Simulation summary

formula & space group & case & functional & remark & result & experiment \\
\hline
Cu3V2O8 & P21/c, no. 14 & temperature: 300 K & DFT-r2SCAN & - & lattice thermal conductivity (kL) 5.8 W m⁻¹ K⁻¹; phonon thermal conductivity of the isotopically pure crystal 5.8 W m⁻¹ K⁻¹; κL at 100 nm grain size 3.7 W m⁻¹ K⁻¹; lattice thermal diffusivity αL 2.1 mm²/s; isochoric volumetric heat capacity 2.70 MJ/(m³ K); heat-capacity-weighted anharmonic phonon linewidth as a percentage of frequency 2.0 & - \\
RuB2 & Pmmn, no. 59 & - & DFT-r2SCAN & - & reflection dip wavelength λ_dip 410 nm; reflectance R(λ_dip) 34 % & - \\
UPt4B & P6/mmm, no. 191 & - & DFT-HSE06 & doubtful: the cells may be in different spin or electronic states, so their differences needn't come from the stated change & N(E) within ~0.4 eV of EF 0.319 states/eV per atom; near-EF spin polarization 13.17 %; maximum atom-resolved spin moment 2.059 μB & - \\
Ga2B3NSb4 & R3m, no. 160 & - & DFT-r2SCAN & - & calculated E_gap 0.0 eV & - \\
Na4CuNCl2 & Immm, no. 71 & - & DFT-r2SCAN & - & lowest optical-branch frequency at the BZ center (negative for an imaginary mode) 70.77 1/cm & - \\
YSbO2S & P21/m, no. 11 & - & DFT-r2SCAN & - & shortest Sb–O distance 2.04 Å; shortest Y–O distance 2.28 Å; shortest Y–S distance 2.68 Å & - \\
Ca7Al3N2 & Cmmm, no. 65 & - & DFT-r2SCAN & - & Al 3p orbital occupancy per atom 3.1; barycentre of the filled part of the Al 3p band referenced to the Fermi energy -1.07 eV; N 2p orbital occupancy per atom 4.9; barycentre of the filled part of the N 2p band referenced to the Fermi energy -1.90 eV & - \\
BaSiP2 & C2/c, no. 15 & temperature: 300 K & r2SCAN+rVV10 & - & upper cut-off frequency enclosing 50% of the integrated spectral thermal conductivity κ(ω) for 100 nm grains 71 1/cm; upper cut-off frequency enclosing 90% of the integrated spectral thermal conductivity κ(ω) for 100 nm grains 415 1/cm & - \\
BaMgSiS4 & P21/m, no. 11 & - & DFT-HSE06 & - & calculated E_gap 3.5 eV & - \\
Na3CuCl4 & I-42m & - & DFT-PBEsol & without LO-TO splitting & maximum zone-center phonon frequency (no LO-TO splitting) 229 1/cm & - \\
C10H8AgN3O2 & P2/c, no. 13 & - & r2SCAN+rVV10 & - & N 2p orbital occupancy per atom 3.0; nitrogen 2p band centre (filled states only, valence band top at zero) -6.00 eV; H 1s orbital occupancy per atom 0.6; hydrogen 1s band centre (filled states only, valence band top at zero) -7.30 eV & - \\
CaScIrO6 & P-31c, no. 163 & - & DFT-r2SCAN & - & compression modulus 102 GPa & - \\
NiRh6Pt & C2/m, no. 12 & - & DFT-r2SCAN & - & V/N 14 Å³/atom & - \\
Sr6PN2F3 & C2/m, no. 12 & - & DFT-r2SCAN & - & P 3p orbital occupancy per atom 5.0; phosphorus 3p band centre (filled states only, valence band top at zero) -0.69 eV; N 2p orbital occupancy per atom 4.9; nitrogen 2p band centre (filled states only, valence band top at zero) -0.62 eV; F 2p orbital occupancy per atom 5.8; fluorine 2p band centre (filled states only, valence band top at zero) -5.93 eV & - \\
SrTa2S5O & Cm & +2% uniaxial strain along [001] & TASK & - & calculated E_gap 1.9 eV & - \\
ZnAs & Pbca & - & DFT-HSE06 & - & calculated minimum direct band gap 1.37 eV; bandgap calculated with spin–orbit coupling (SOC) 0.91 eV & band gap = 0.9 eV (diffuse reflectance) \\